Computed values

Formula  Symmetry  Case  Theory  Theoretical E_g [eV]  experiment
Al2Ga2SnAs2Se  C2  -  r2SCAN0  2.28  -
α-tungstic oxide  P4/nmm, no. 129  +2.25% shear, axes [100] and [001]  r²SCAN  0.91  unstrained WO3 (P21/c): band gap 2.7 eV (indirect)
orthorhombic Hg3STe2  Cmc2_1, no. 36  (010) face, slab thickness = 3.8 Å  r2SCAN+D3(BJ)  1.22  -
K3Ta2AsSe11  Cc  on the r2SCAN+rVV10 structure  B3LYP  2.37  -
Ni3PtPd3Al  C2/c  -  BEEF-vdW  0.00  -
half-Heusler LaPdBi  -  -  HSE06  0.47  band gap 0.05 eV (polycrystal, thermal activation of resistivity above room temperature)
monoclinic RbVO(P2O7)  P2_1/c, no. 14  -  HSE06  3.49  -
CrAl3  -  (0001) film, about 9 Å thick, with In for the outermost Al  HSE06  0.00  -